Calculated properties

Within r²SCAN+rVV10, alpha-Na₂UO₄ is found to have an atomic volume of 13.5 Å3/atom. Experimentally, Na2UO4 (Pccn) has a volume of 14.49 Å³/atom (diffraction). RbK₂PuO₅ in Immm was studied in r²SCAN, where its calculated band gap equals 1.97 eV. Within r²SCAN+rVV10, Sn₂Se₃S in Pm (T = 300 K) is found to have a median group velocity of heat-carrying phonons along the direction of highest thermal conductivity of 2.2 km/s and a median phonon scattering time for heat-carrying modes in the direction of best heat conduction of 12 ps. Bi14O20(SO4) in Cm was studied in r²SCAN shifted to the HSE06 gap, where its static refractive index n(0) equals 2.23, its high-frequency dielectric constant ε∞ equals 4.99, its optical constant n at 589 nm equals 2.32, its birefringence Δn at long wavelengths equals 0.016, its birefringence (λ = 589 nm) equals 0.018 and its V-number equals 20. CsCl-type LuIr was studied in r²SCAN0, where its ΔHf equals -1.14 eV/atom. In the lab, it shows a formation enthalpy of -171 kJ/mol (298 K, high temperature calorimetry). N-type conduction in ZrMo₂O₈ in C2/m was studied in HSE06 + SOC, where its max. power factor/τ (T = 300 K) equals 8.1 ×10¹⁰ W/(m K² s), its max. power factor/τ (T = 600 K) equals 26 ×10¹⁰ W/(m K² s) and its max. power factor/τ (T = 900 K) equals 41 ×10¹⁰ W/(m K² s). Within HSE, PtAuTe₃ in P2₁/m is found to have a calculated band gap of 0.00 eV. Cs2TlAlCl6 in Fm-3m (+0.75% biaxial strain in the (111) plane) was studied in HSE, where its cell length a equals 10.87 Å, its ρ equals 3.673 g/cm^3, its nearest-neighbor distance averaged over all atoms equals 2.707 Å, its shortest Cl nearest-neighbour distance equals 2.337 Å, its longest Cl–neighbour distance in the first coordination sphere equals 2.337 Å and its perpendicular strain ε⊥ along the (111) normal equals -0.857 %. Within r²SCAN, Mn₂SiB₂ in Cmmm is found to have a G of 128 GPa, an elastic modulus of 309 GPa, a Poisson's ratio σ of 0.21, a ρ of 5.83 g/cm^3, a bulk modulus B of 163 GPa and an elastic anisotropy index Aᵁ of 0.51. The 237Np Mössbauer spectrum of Na3Mg2NpS6 in C2/m was studied in r²SCAN, where its isomer shift at Np nuclei (NpAl₂ standard) equals -21 mm/s. Within r²SCAN+U shifted to the HSE06 gap, Mg₃₀CoMnO₃₂ in P4/mmm is found to have a static refractive index n(0) of 1.70, a high-frequency dielectric constant ε∞ of 2.89, an optical constant n at 589 nm of 1.72, a birefringence Δn at long wavelengths of 0.012, a birefringence (λ = 589 nm) of 0.014 and a V-number of 63. Within r²SCAN+rVV10, Sr₂ZnHfSe₅ in Cmc2₁ is found to have an energy separation between the two highest valence bands of 0.00 eV.